First-principles data

CsAlSi in P-6m2 | MS2 | V/N: 32 Å³ per atom
monoclinic AgBO2 in C2/c, No. 15 | HSE06+D3 | V/N: 12 Å³ per atom
MgHgZn2S4 in R3m | r2SCAN | V/N: 22 Å³ per atom
hexagonal Ba3In2Ga3 in P6_3/mmc, No. 194 | r2SCAN | V/N: 31 Å³ per atom
L12 Cu3Al | LDA | V/N: 12 Å³ per atom
monoclinic TlEu(CO3)2 in C2/c, No. 15 | r2SCAN | V/N: 14 Å³ per atom
cubic HgNi in Pm-3m, No. 221, -1.5% equibiaxial strain in (001) | PET-MAD-S 1.6 (machine-learned potential) | V/N: 15 Å³ per atom [experiment: unstrained HgNi (P4/mmm): volume 13.98 Å³/atom (diffraction)]
monoclinic K2ZrBr4Cl2 in C2/m, No. 12 | r²SCAN+rVV10 | V/N: 30 Å³ per atom